Compound & Symmetry & System & Functional & Remark & Result & lab value \\
\hline
LiZnP & P63mc & - & TASK & - & computed difference between the minimum direct gap and the fundamental gap with the TASK functional 0.00 eV & - \\
rhombohedral Ga$_3$Al$_2$Sb$_5$ & R3m, no. 160 & - & rVV10 & doubtful: the gap is so narrow that the bands may be crossed or inverted & computed min. direct gap 0.018 eV & Al0.4Ga0.6Sb (alloy, F-43m): band gap 1.16 eV (300 K, cast ingot, p-type 8.6e17 to 2.8e18 cm-3, optical) \\
monoclinic RbNaCu$_2$O$_4$ & P2$_1$/m, no. 11 & - & r2SCAN+rVV10 & - & average sound velocity v$_m$ 2.09 km s⁻¹; maximum speed of sound in any direction 7.68 km s⁻¹; slowest speed of sound in any crystal direction 1.31 km s⁻¹; Z$_{ac}$ (polycrystalline) 17.1 MRayl; Cahill minimum thermal conductivity κ$_{min}$ at 300 K 0.72 W/(m K) & - \\
lithium niobite (LiNbO$_2$) & - & - & WC & - & computed band gap 1.7 eV & - \\
Hf2In7C & R-3m & - & r2SCAN meta-GGA & - & E$_{form}$ -0.3 eV atom⁻¹ & - \\
tetragonal Ta$_4$CoGe & I422, no. 97 & - & r2SCAN meta-GGA & - & ρ 14.70 g/cm3; energy relative to the most stable decomposition products 31 meV/atom; crystal binding energy relative to isolated atoms 7.04 eV atom⁻¹; total DOS at the Fermi energy 0.76 per eV per atom & - \\
cubic LiSrIrH$_6$ & F$\bar{4}$3m, no. 216 & - & DFT-LDA & - & E$_{form}$ -0.7 eV atom⁻¹ & - \\
orthorhombic Cs$_2$Sn$_2$O$_3$ & Pmmn, no. 59 & - & r2SCAN meta-GGA & - & ρ 4.96 g/cm3; energy relative to the most stable decomposition products 12 meV/atom; crystal binding energy relative to isolated atoms 3.91 eV atom⁻¹ & Cs2Sn2O3 (orthorhombic, Pnma): density 4.84 g/cm³ \\
trigonal Zn$_2$PbAs$_2$ & P$\bar{3}$m1, no. 164 & - & r2SCAN meta-GGA & - & ρ 7.31 g/cm3; total DOS at the Fermi energy 0.05 per eV per atom & - \\
trigonal Ca$_3$ZnSi$_5$O$_{14}$ & P321, no. 150 & - & HSE06 hybrid DFT & - & mean atomic volume 12 A^3/atom & - \\
orthorhombic MgAuAl & Pnma, no. 62 & - & DFT (PBE) & - & E$_{form}$ -0.5 eV atom⁻¹ & - \\
tetragonal Ti$_2$PtAl & I4/mmm, no. 139 & - & r2SCAN meta-GGA & - & computed band gap 0.0 eV & - \\
w-boron nitride & P6$_3$mc, no. 186 & - & DFT (PBEsol) & - & Debye temperature from elastic constants 1905 K & Debye temperature 1460 K (w-BN (wurtzite)) \\
orthorhombic SiS2 & Ibam & +2.4% uniaxial strain along [100] & PBE+D3(BJ) & - & longest S bond length in the first coordination shell 2.142 angstrom; mean lateral strain ε$_{lat}$ -0.932 % & - \\
tetragonal MgPt$_2$ZnSn$_2$ & I$\bar{4}$2d, no. 122 & - & r2SCAN+rVV10, from the optical spectrum & - & ω$_p$,intra 7.04 eV & - \\
antifluorite Li2Se & Fm-3m & at 6 GPa & PET-OMat-S+D3(BJ) (machine-learned potential) & - & mean atomic volume 15 A^3/atom & Li2Se (Fm-3m) at ambient pressure: volume 18.05 Å³/atom (diffraction) \\